hexagonal AuMg₅ (space group P-62m, no. 189) by HISS+SOC → volume 20.0 Å³/atom
orthorhombic AgCNS (space group Pnnm), -1% biaxial strain in the (001) plane by GGA-PBEsol → volume 19.6 Å³/atom [experiment: unstrained AgCNS (Pnnm): volume = 20.16 Å³/atom (diffraction)]
ZrCuSiAs (space group P4/nmm) by r²SCAN → volume 16.2 Å³/atom
orthorhombic VFeSi (space group Amm2, no. 38) by r²SCAN → volume 12.2 Å³/atom
triclinic Tl₄Ta₂S₁₁ (space group P-1, no. 2) by r2SCAN+rVV10 → volume 25.4 Å³/atom [experiment: volume = 25.74 Å³/atom (diffraction)]
K6Na2MnW6O24·12H2O (space group R-3m) by r2SCAN+U → volume 12.0 Å³/atom [experiment: volume = 11.97 Å³/atom (diffraction)]
Ba3Ge2As4 (space group C2/c) by r2SCAN+rVV10 → volume 31.1 Å³/atom
monoclinic V₂Se₅ (space group C2/c, no. 15) by HSE12s (remark: doubtful) → volume 22.0 Å³/atom
monoclinic ordered YHf₀.₇₅Zr₀.₂₅Pb (space group C2/m, no. 12) by HISS → volume 26.6 Å³/atom
tetragonal YPt₆Zn (space group P4/mmm, no. 123) by r²SCAN → volume 16.0 Å³/atom
orthorhombic Al₃In₃P₂As₃Sb (space group Pmm2, no. 25) by GGA-PBEsol → volume 25.4 Å³/atom
monoclinic ordered PbZr₀.₇₅Ti₀.₂₅O₃ (space group Pm, no. 6) by r²SCAN → volume 14.2 Å³/atom
tetragonal Ca₂AuMg (space group P4/mmm, no. 123) by BLYP → volume 27.4 Å³/atom
orthorhombic BaPt₄B (space group Pnma, no. 62) by r²SCAN → volume 17.5 Å³/atom
rhombohedral BeZn₄S₄Te (space group R3m, no. 160) by MACE-MPA-0 (machine-learned potential) → volume 20.6 Å³/atom
orthorhombic Y₂GaP₃ (space group Pmn2₁, no. 31) by r2SCAN+rVV10 → volume 22.1 Å³/atom
hexagonal Zr₄AlC₂S (space group P-6m2, no. 187) by r²SCAN → volume 16.5 Å³/atom
rhombohedral ordered NaMg₀.₅Hg₀.₅F₃ (space group R3, no. 146), +0.5% uniaxial strain along [1-100] by r²SCAN → volume 13.3 Å³/atom
InIrLi2 (space group I4/mmm) by GGA-PBEsol → volume 15.0 Å³/atom [experiment: InIrLi2 (Fm-3m): volume = 17.01 Å³/atom (diffraction)]
orthorhombic Zr₄Co₂In₄Sn (space group Cmmm, no. 65) by r²SCAN → volume 20.4 Å³/atom
monoclinic CaICl (calcium chloride iodide) (space group C2/m, no. 12) by r2SCAN+rVV10 → volume 34.2 Å³/atom
rhombohedral ordered Ge₃.₅Si₂.₅C (space group R3m, no. 160) by optB88-vdW → volume 19.4 Å³/atom
monoclinic Cu₂HfI₆ (space group Pc, no. 7) by r2SCAN+rVV10 → volume 35.2 Å³/atom
monoclinic C₈H₁₈N₂NiO₆ (space group P2₁, no. 4) by r2SCAN+rVV10 → volume 7.8 Å³/atom